Simulation summary

orthorhombic Li2CuVO4 (Pna21, orthorhombic) was studied in r2SCANh, where its volume equals 11 Å³/atom.
Within r2SCAN, Pd5PtSn2 (Pbam) is found to have a volume of 16 Å³/atom.
monoclinic V2Mo5 (C2/m, monoclinic) was studied in r2SCAN, where its volume equals 15 Å³/atom.
cubic LaSm3N4 (Pm-3m, cubic) was studied in PET-OMat-S (machine-learned potential), where its volume equals 17 Å³/atom.
Within HSE03, triclinic K3ZnF6 (P-1, triclinic) ((001) biaxial strain, ε = +1.5%) is found to have a volume of 17 Å³/atom.
rhombohedral Na2SrSnI6 (R3, rhombohedral) was studied in PBEsol, where its volume equals 40 Å³/atom.
In experiments on Ti3Pt (Pm-3n), the volume is 15.91 Å³/atom (diffraction). Ti3Pt (Pm-3n) was studied in MS-B86bl, where its volume equals 16 Å³/atom.
Within r2SCAN, cubic Rb4NaMg3F12 (Im-3m, cubic) is found to have a volume of 14 Å³/atom.